Computed values

We ran GGA-PBE on HfIrSi [I4_1md] and found that its atomic volume is 17.5 Å3/atom.

When rocksalt CaS is calculated with r²SCAN, the bulk modulus K is 61 GPa. Experimentally, it has a bulk modulus of 56.7 GPa (298 K, isothermal).

We ran r2SCAN+U+rVV10 on TlVMoBr6 [Cm] and found that its net magnetization is 0.00 μB per atom.

We ran HSE on the (010) surface plane of PdSeS [P2_1/c] (8.5 Å thick film) and found that its computed direct band gap is 0.946 eV. When bulk PdSeS (alloy, Pbca) is measured, the band gap is 0.65 eV.